Laboratory data

| compound | cell volume, measured |
|---|---|
| LaNi3Mn2 (alloy, P6/mmm, 6 atoms per cell, 20 K, neutron powder diffraction) | 95.82 Å³, or 15.97 Å³ per atom |
| Sr4IrO6 (K4CdCl6 type, R-3c, hexagonal axes, Z = 6, X-ray diffraction) | 977.7 Å³, or 14.81 Å³ per atom |
| Pt3Ti (L1_2, Pm-3m, 4 atoms per cell) | 60.05 Å³, or 15.01 Å³ per atom |
| C2H5O2N (P31, 30 atoms per cell, 173 K, diffraction) | 234.1 Å³, or 7.80 Å³ per atom |
| ScH14C4N2F5 (Ibam, 104 atoms per cell, 93 K, diffraction) | 879.6 Å³, or 8.46 Å³ per atom |
| Tl2PtCl6 (Fm-3m, 36 atoms per cell, 298 K, X-ray powder diffraction) | 935.2 Å³, or 25.98 Å³ per atom |
| PdSe (B34, P42/m, Z = 8) | 313 Å³, or 19.56 Å³ per atom |
| TaC (NaCl type, Fm-3m, Z = 4, powder, 300 K, X-ray diffraction) | 88.36 Å³, or 11.04 Å³ per atom |